Measured properties

## Ca3Pd2 (hR45, R-3, hexagonal axes, Z = 9)
Lab-measured results
conventional cell volume: 1169 Å³, or 25.99 Å³ per atom

## Pb8Mn(Si2O7)3 (barysilite, R-3c, hexagonal axes, 216 atoms per cell, X-ray diffraction)
Lab-measured results
conventional cell volume: 3206 Å³, or 14.84 Å³ per atom

## Dy2S3 (Pnma, Z = 4, diffraction)
Lab-measured results
conventional cell volume: 428.1 Å³, or 21.40 Å³ per atom

## LiNbO3 (R3c, hexagonal axes, 30 atoms per cell, powder XRD of ground crystal)
Lab-measured results
conventional cell volume: 318.6 Å³, or 10.62 Å³ per atom

## SiTeH9C3OF5 (P21/c, 80 atoms per cell, 100 K, diffraction)
Lab-measured results
conventional cell volume: 936.8 Å³, or 11.71 Å³ per atom

## HoTlPd (P-62m, Z = 3, diffraction)
Lab-measured results
conventional cell volume: 192.5 Å³, or 21.38 Å³ per atom

## K2Sr(CrO4)2 (R-3m, hexagonal axes, 39 atoms per cell, 298 K, powder X-ray diffraction)
Lab-measured results
conventional cell volume: 587.1 Å³, or 15.05 Å³ per atom

## GaTi5Sb2 (tetragonal, I4/mcm, 32 atoms per cell)
Lab-measured results
conventional cell volume: 603.3 Å³, or 18.85 Å³ per atom